tetragonal PbS (lead(II) sulfide) (I4/mmm) by r²SCAN+rVV10 → B_0 60 GPa; vs experimental value: PbS (rock salt, Fm-3m): bulk modulus 59.33 GPa (single crystal, from stiffness constants)
La2CoGaBi (P4/mmm) by r²SCAN+rVV10 → ε′(633 nm) 5.5, dielectric loss factor ε″ at 633 nm wavelength 20
tetragonal MnPd9Ta2 (I4/mmm), I4/mmm order with 67% unlike pairs by GGA-PBEsol (remark: not the ground state) → E − E(P4/mmm ordering) 8.421 meV per atom, VRH Poisson's ratio 0.300, longitudinal sound velocity v_l (polycrystalline) 5.232 km/s, aggregate shear-wave velocity V_S 2.794 km/s, Debye temperature from elastic constants 378.6 K
defect chalcopyrite cadmium aluminum selenide (I-4) by DFT-LDA → mean atomic volume 24.5 Å³ per atom; vs experimental value: volume 25.20 Å³/atom (diffraction)
rhombohedral B2O6PbSn (R-3) by r²SCAN0+SOC → calculated electronic band gap 5.85 eV
tetragonal C2NbV (I4_1/amd) by r²SCAN → calculated electronic band gap 0.00 eV
trigonal Cl7Nb3Se (P3m1) by r²SCAN → r2SCAN-calculated gap in the absence of spin-orbit effects 0.97 eV
orthorhombic AuCuSb2 (Amm2) by MS-PBEl (remark: doubtful: it includes the strain energy of another functional's geometry) → ΔE_f -0.04 eV per atom